Simulation summary

Task: estimate the r2SCAN result for Mn2FeGe5 (P-4n2) (calculated at 600 K).
Answer: phonon frequency below which 50% of the heat is carried 46 cm⁻¹ and phonon frequency below which 90% of the heat is carried 205 cm⁻¹

Task: estimate the r²SCAN+rVV10 result for Tl3GaF6 (Fm-3m).
Answer: crystal density 7.47 g/cm³, ΔE vs. competing phases 36 meV/atom and cohesion energy 3.89 eV atom⁻¹

Task: estimate the r2SCAN result for TaWMo2 (P4/mmm).
Answer: D(E_F) with spin-orbit interaction 0.43 per eV per atom

Task: estimate the PBEsol result for Ca2HgNP (P4/mmm).
Answer: E_form -0.61 eV atom⁻¹

Experimentally, LaGaO3 (Pnma) has a volume of 11.78 Å³/atom (diffraction).
Task: estimate the r2SCAN result for orthorhombic LaGaO3 (Pnma).
Answer: cell volume per atom 11.8 Å³/atom

Q: What does r²SCAN+rVV10 with HSE06 band edges give for Cr substituting for Cu (Cr_Cu) in CaYCuTeSe2 (Cmcm) (remark: further charges may be stable)?
A: The transition level ε(0/+) measured from the VBM is 0.33 eV and the transition level ε(0/+) measured down from the CBM is 1.14 eV.

Q: What does r²SCAN+rVV10 give for Ra2CuO2Br (R-3m)?
A: The Cu 3d PDOS per atom integrated over occupied states is 9.5, the Cu 3d-band center vs. VBM (occupied states) is -1.47 eV, the O 2p PDOS per atom integrated over occupied states is 5.4, the O 2p-band center vs. VBM (occupied states) is -2.53 eV, the Br 4p PDOS per atom integrated over occupied states is 5.8 and the Br 4p-band center vs. VBM (occupied states) is -3.43 eV.

Q: What does HSE06 give for CsPbHoCl6 (P312) (remark: 4f levels left out)?
A: The calculated E_g (direct) is 5.67 eV.

Task: estimate the r²SCAN+rVV10 result for Ni (001) on a Ta-terminated tungsten carbide-structured TaN (10−12) substrate.
Answer: W_sep 4.70 J/m², effective work of adhesion min(W_sep, 2γ_metal) 4.70 J/m², contact angle (CA) 52 degrees and interface spacing 1.08 Å

Q: What does SG4 give for aluminum diboride (P6/mmm) (+1.2% uniaxial deformation along [11-20])?
A: The lowest zone-center optical phonon frequency (negative if imaginary) is 295.1 cm⁻¹.

Task: estimate the r2SCAN result for YFeCoP2 (I-4m2).
Answer: B_0 136 GPa

Task: estimate the r²SCAN+rVV10 with HSE06 band edges result for orthorhombic Ta3N5 (001) with a cubic ZnTe (110) overlayer.
Answer: valence-band edge of the film above that of the substrate 0.254 eV and conduction-band edge of the film above that of the substrate 0.0525 eV

Q: What does r2SCAN give for amorphous Si53Al25Zn22 oxide (remark: a learned potential made the glass)?
A: The static relative permittivity ε_r is 6.10.

Task: estimate the r²SCAN+U result for MoSiP3O11 (R-3c) (calculated at 600 K).
Answer: median MFP of heat-carrying phonons 26 nm, median v_g of heat-carrying phonons 3.1 km s⁻¹ and median phonon lifetime (heat-carrying modes) 6.6 ps

Q: What does r2SCAN give for Ba2LaIrO6 (C2/m)?
A: The Ba 5p PDOS per atom integrated over occupied states is 5.9, the barium 5p band centre (filled states only, Fermi level at zero) is -12.60 eV, the La 5d PDOS per atom integrated over occupied states is 1.4, the lanthanum 5d band centre (filled states only, Fermi level at zero) is -3.80 eV, the La 4f PDOS per atom integrated over occupied states is 0.3 and the lanthanum 4f band centre (filled states only, Fermi level at zero) is -2.98 eV.

Q: What does HSE06 with spin–orbit coupling give for holes in Mg2Si2AsP3 (C2)?
A: The Seebeck coefficient S at T = 900 K and doping concentration 1e+18 cm⁻³ is 726 uV/K, the Seebeck coefficient S at T = 900 K and doping concentration 1e+19 cm⁻³ is 529 uV/K, the Seebeck coefficient S at T = 900 K and doping concentration 1e+20 cm⁻³ is 339 uV/K and the Seebeck coefficient S at T = 900 K and doping concentration 1e+21 cm⁻³ is 169 uV/K.

Q: What does MACE-MPA-0 (machine-learned potential) give for K2HOCl (P2_1/m)?
A: The E_form is -1.70 eV atom⁻¹.

Q: What does HSE06 give for CaMgCu2P2 (P-3m1) (remark: doubtful)?
A: The calculated E_gap is 0.24 eV.

Task: estimate the OFR2 result for MnNi3Al2 (P4/mmm).
Answer: total magnetic moment per atom 0.73 μ_B/atom

Q: What does HSE06 give for a disordered solid solution of Cu2SiSe2.25S0.75 (Cc)?
A: The calculated energy gap including spin-orbit interaction is 1.60 eV and the calculated band-gap bowing is 0.23 eV.

Q: What does r2SCAN give for La2AgGa7 (P4mm)?
A: The interband ε_2 at 3 eV is 17 and the interband ε_2 at 5 eV is 6.8.

Q: What does r2SCAN give for TiPdP (P-62m)?
A: The nearest-neighbour bond length d(Pd–P) is 2.36 Å and the nearest-neighbour bond length d(Ti–P) is 2.55 Å.

Task: estimate the r2SCAN result for PbSn (P-6m2).
Answer: crystal density 7.016 g/cm³, mean NN distance 2.893 Å, cell length a 4.766 Å, unit-cell parameter c 7.842 Å and average of the 4 shortest interatomic distances from the Pb site 2.944 Å

Q: What does r²SCAN+rVV10 give for Fd-3m YNi2(111) on P63/mmc BN(0001)?
A: The shortest nearest-neighbor distance across the interface is 2.05 Å and the interface dipole barrier is 1.09 eV.